{"compound": "thortveitite (scandium disilicate)", "space_group": "C2/m", "system": "temperature: 300", "method": "r2SCAN", "c-axis phonon thermal conductivity κ_ph at T = 300 K (Boltzmann transport equation, r²SCAN meta-GGA) [W m-1 K-1]": 11.02, "measured": "thermal conductivity = 9.3 W/(m K) (polycrystal, 295 K, steady-state thermoreflectance)"}
{"compound": "LiGa6Si", "space_group": "R-3m", "system": "temperature: 300", "method": "r2SCAN+rVV10", "c-axis phonon thermal conductivity κ_ph at T = 300 K (Boltzmann transport equation, r²SCAN meta-GGA) [W m-1 K-1]": 3.52}
{"compound": "ZnGa2SnP4", "space_group": "I-42m", "system": "temperature: 300", "method": "r2SCAN", "c-axis phonon thermal conductivity κ_ph at T = 300 K (Boltzmann transport equation, r²SCAN meta-GGA) [W m-1 K-1]": 48.27}
{"compound": "GaCdSbTe", "space_group": "R3m", "system": "temperature: 300, grain: 50", "method": "r2SCAN+rVV10", "c-axis phonon thermal conductivity κ_ph at T = 300 K (Boltzmann transport equation, r²SCAN meta-GGA) [W m-1 K-1]": 6.02, "κ_L/κ_L,bulk for 50 nm grains at 300 K (r2SCAN+vdW) [%]": 45.1}
{"compound": "SnKSb", "space_group": "R3m", "system": "temperature: 300", "method": "r2SCAN", "c-axis phonon thermal conductivity κ_ph at T = 300 K (Boltzmann transport equation, r²SCAN meta-GGA) [W m-1 K-1]": 1.48}
{"compound": "AlBeLiO3", "space_group": "R3m", "system": "temperature: 300, grain: 20", "method": "r2SCAN", "c-axis phonon thermal conductivity κ_ph at T = 300 K (Boltzmann transport equation, r²SCAN meta-GGA) [W m-1 K-1]": 9.88}
{"compound": "TlInSe2", "space_group": "R-3m", "system": "temperature: 300", "method": "r2SCAN+rVV10", "c-axis phonon thermal conductivity κ_ph at T = 300 K (Boltzmann transport equation, r²SCAN meta-GGA) [W m-1 K-1]": 0.82}
{"compound": "SrBa2C4N2", "space_group": "P21/c", "system": "temperature: 300", "method": "r2SCAN", "c-axis phonon thermal conductivity κ_ph at T = 300 K (Boltzmann transport equation, r²SCAN meta-GGA) [W m-1 K-1]": 1.38}
{"compound": "PtGeO4", "space_group": "P2/m", "system": "temperature: 300", "method": "r2SCAN", "c-axis phonon thermal conductivity κ_ph at T = 300 K (Boltzmann transport equation, r²SCAN meta-GGA) [W m-1 K-1]": 25.87}
{"compound": "ZnAl2GeN4", "space_group": "Pmn21", "system": "temperature: 300", "method": "r2SCAN", "c-axis phonon thermal conductivity κ_ph at T = 300 K (Boltzmann transport equation, r²SCAN meta-GGA) [W m-1 K-1]": 75.27}
{"compound": "ScAsTe3", "space_group": "R3m", "system": "temperature: 300", "method": "r2SCAN+rVV10", "c-axis phonon thermal conductivity κ_ph at T = 300 K (Boltzmann transport equation, r²SCAN meta-GGA) [W m-1 K-1]": 0.97}